According to DFT (r2SCAN), BaSr₂Si₃O₉ (space group P-1, No. 2) has an energy above the convex hull of 2 meV atom⁻¹, a cohesive energy of 6.27 eV per atom and a theoretical density of 4.13 g/cm³. According to r²SCAN+rVV10, Al₂Sn₂O₇ (space group C2/c, No. 15) has a calculated bandgap energy of 2.84 eV. In experiments on Nb3Pb (Pm-3n), the volume is 18.30 Å³/atom (diffraction). At the hybrid DFT (HSE06) level, A15 Nb₃Pb shows an average volume per atom of 18.9 Å³/atom. Experimentally, GaN (P63mc) has a band gap of 3.39 eV (300 K). According to PBEsol+D3, wurtzite GaN (space group P63mc) has a calculated bandgap energy of 1.90 eV. At the DFT (r2SCAN) level, Ga₂₆O₃N₂₁ (space group Pm, No. 6) (wavelength: 555, thickness: 200) shows an a* of -3, a color coordinate b* of -6, a C* of 7, a solar absorptance of a flat surface of 77 %, a luminous transmittance in daylight (200 nm film) of 20 % and a width of the photon-energy range with indefinite permittivity of 0.31 eV. At the DFT-LDA level, CaCoSb2 (space group P4/nmm) (at 4 GPa) shows a calculated bandgap energy of 0.00 eV. According to PET-MAD-S 1.6 (machine-learned potential), Hg8S7Se (space group P3m1) has a min. optical phonon freq. at Γ (imag. as negative) of 12.19 1/cm. At the DFT (r2SCAN) level, Yb₃P₆O₆N₈ (space group P-3, No. 147) (at 600 K) shows a lattice contribution to the thermal conductivity along a within one grain of size 100 nm of 1.6 W m-1 K-1, a κL along b in a single 100 nm grain of 1.6 W m-1 K-1 and a lattice thermal conductivity along the c axis within a single 100 nm grain of 0.59 W m-1 K-1.